First-principles data

Compound & Symmetry & Case & observed & Method & Remark & Highest optical phonon frequency at Γ [1/cm] \\
\hline
MgHg₄STe₄ & I-4m2 & -0.75% biaxial strain in the (001) plane & - & DFT (PBEsol) & without LO-TO splitting & 271 \\
ScAlO₃ & Pmn2₁ & - & - & SevenNet-0 (machine-learned potential) & without LO-TO splitting & 1044 \\
ZrW₂Mo₅ & I4/mmm & on the lattice of TaW2Mo5 & - & PET-OMat-S (machine-learned potential) & without LO-TO splitting & 265 \\
LaSe₂ & C2/m & - & - & WC & without LO-TO splitting & 215 \\
CsCl-type BaS & - & - & BaS (Fm-3m): highest zone-centre phonon = 150 cm⁻¹ (infrared reflection TO mode) & r²SCAN+rVV10 & has imaginary modes; without LO-TO splitting & 122 \\
Cu₃AsO₄ & I-42m & - & - & r2SCAN meta-GGA & has imaginary modes; without LO-TO splitting & 702 \\
AgIrS2 & P21/m & - & - & r2SCAN meta-GGA & without LO-TO splitting & 416 \\
MgZn₂O₃ & P3m1 & -1.2% uniaxial strain along [11-20] & - & r2SCAN meta-GGA & without LO-TO splitting & 635 \\
langasite-type La₃Ga₅GeO₁₄ & - & - & - & r2SCAN meta-GGA & has imaginary modes; without LO-TO splitting & 772 \\
B2 RuGa & Pm-3m & +1.5% biaxial strain in the (001) plane, other dimensions held & - & PET-OMAD-S (machine-learned potential) & without LO-TO splitting & 207 \\
Na5NpO6 & C2/m & +2.25% biaxial strain in the (100) plane & - & DFT (PBEsol) & without LO-TO splitting & 668 \\
Mg₂TaN₃ & Cmc2₁ & - & - & r2SCAN meta-GGA & without LO-TO splitting & 860 \\
Mg₁₄ZnCrO₁₆ & Pmmm & - & - & r²SCAN+U & without LO-TO splitting & 635 \\
Ba₂TeSe₅ & Cm & - & - & r²SCAN+rVV10 & without LO-TO splitting & 225 \\
SrPtO₃ & P6₃mc & - & - & r2SCAN meta-GGA & has imaginary modes; without LO-TO splitting & 647 \\
Lu6TeSSe & Cm & - & - & PET-OMat-S (machine-learned potential) & without LO-TO splitting & 255 \\
TaTi5C3 & P31m & - & - & r2SCAN meta-GGA & without LO-TO splitting & 667 \\
SiBr₃ & R-3 & at 2 GPa & - & rVV10 & without LO-TO splitting & 545 \\
TaSe₂F & Imma & - & - & SevenNet-0 (machine-learned potential) & without LO-TO splitting & 336 \\
NiAl₅ & C2/m & - & - & EAM (force field) & without LO-TO splitting & 315 \\
SrGaAs & P3m1 & - & - & PET-OMat-S+D3(BJ) (machine-learned potential) & without LO-TO splitting & 202 \\
HgZn₂SSe₂ & P3m1 & - & - & Stillinger-Weber (force field) & without LO-TO splitting & 430 \\
CsPbO₆I & P312 & at 10 GPa & - & r2SCAN meta-GGA & without LO-TO splitting & 720 \\
W₂Re₂S₇Te & Pm & - & - & rVV10 & without LO-TO splitting & 372 \\